Simulation summary

AuAl [P2_13]; OFR2; V/N: 16 Å^3/atom
CaNdRu2Al2B [I4mm]; r2SCAN; V/N: 19 Å^3/atom
MoZn6 [Fm-3m]; r2SCAN; V/N: 16 Å^3/atom
HfZr4Ag [P4/mmm]; r2SCAN; V/N: 22 Å^3/atom
Pt6CuSb [Fm-3m]; SG4; V/N: 15 Å^3/atom
BaGa2Se4 [Cccm], biaxially strained by +1.5% in the (010) plane; vdW-DF2; V/N: 33 Å^3/atom
colquiriite-type lithium strontium hexafluoroaluminate; HSE06+D3; V/N: 12 Å^3/atom
Zr3Cu4Sn4 [Immm]; r2SCAN; V/N: 19 Å^3/atom
BiRuF7 [P212121]; r²SCAN+rVV10; V/N: 15 Å^3/atom
fluorite-type platinum dialuminide [Fm-3m]; r2SCAN; V/N: 17 Å^3/atom; vs experiment: volume 17.20 Å³/atom (diffraction)
LaV3O6 [P2_1/c]; HSE06; V/N: 11 Å^3/atom
LuMn6Al6 [Imm2]; r2SCAN; V/N: 15 Å^3/atom
In3NP2 [Imm2]; LDA; V/N: 21 Å^3/atom
Ba3CaTiWO9 [P6_3mc]; HSE06; V/N: 15 Å^3/atom
HfTa3CN3 [Pm-3m]; PET-OMAD-S (machine-learned potential); V/N: 11 Å^3/atom
Cu5Ge [R32]; r2SCAN; V/N: 12 Å^3/atom
Zn7S2Se3Te2 [R3m]; Stillinger-Weber (force field); V/N: 24 Å^3/atom
ZrMo7 [Im-3m]; r2SCAN; V/N: 16 Å^3/atom
Mg3CdAg2 [P4/mmm]; SevenNet-0 (machine-learned potential) (remark: doubtful: it relaxed to a cell whose proportions differ from the given one's by over 8%); V/N: 19 Å^3/atom
CoRh2Ir8 [C2/m]; r2SCAN; V/N: 14 Å^3/atom
ZrFe2SiP [I4mm]; r2SCAN; V/N: 13 Å^3/atom
MgLi2SiS2Se2 [C2]; PBEsol; V/N: 21 Å^3/atom
Sr5Mo2P7 [P-1]; r²SCAN+rVV10; V/N: 27 Å^3/atom
MgPtCuIn [F-43m]; r2SCAN; V/N: 16 Å^3/atom